* Sr incorporated into Al30Ga6N36: VASP (PBE+U) transition level referenced to the VBM 1.422 eV, log10 hole capture coefficient -10.9 cm³/s, DLTS T_max 772 K, electron radiative capture coefficient 0.118 10⁻¹³ cm³/s
* wurtzite AlN [P63mc], -0.5% biaxial strain in the (0001) plane: PBEsol cell volume per atom 10.4 Å³/atom [experiment: unstrained AlN (P63mc): volume = 10.43 Å³/atom (diffraction)]
* kotulskite (palladium monotelluride) [P63/mmc], pressure: 1 GPa: PBEsol lowest zone-center optical phonon frequency (negative if imaginary) 80.06 1/cm, phonon-limited basal-plane resistivity at room temperature 24.79 uOhm cm, e-ph resistivity at room temperature (I ∥ c) 16.43 uOhm cm, electronic mean free path at room temperature 5.692 nm [experiment: PdTe (NiAs-type hexagonal, P63/mmc) at ambient pressure: resistivity = 61.7 μΩ cm (single crystal, 300 K, four-probe resistivity)]
* orthorhombic zirconium nitride Zr3N2 [Immm]: PBEsol ρel-ph (T = 300 K, lowest-resistivity direction) 14.12 uOhm cm, resistivity anisotropy ρ_max/ρ_min 2.86, phonon-limited electrical resistivity at 77 K from the Ziman formula 2.45 uOhm cm, phonon-limited TCR at room temperature 0.43 % per K, Drude relaxation time at room temperature 11.0 fs, ħω_p (PBEsol) 4.28 eV
* hexagonal strontium manganese copper arsenide Sr2Mn2CuAs3 [P63/mmc]: r2SCAN D_calc 5.21 g cm⁻³, energy above the convex hull of competing phases 1 meV/atom, cohesive energy 3.75 eV/atom
* rhombohedral LiGeI3 [R3c]: r2SCAN+rVV10 magnetic moment per atom 0.00 μB per atom
* B1 beryllium monoxide: PBEsol (remark: without LO-TO splitting) ω_max(Γ) 143 1/cm [experiment: BeO (bromellite, P63mc): highest zone-centre phonon = 1097 cm⁻¹ (Raman)]
* tetragonal intermetallic Tl2Sn [I4/mmm]: r2SCAN D_calc 9.85 g cm⁻³, cohesive energy 2.40 eV/atom, DOS(EF) 0.486 per eV per atom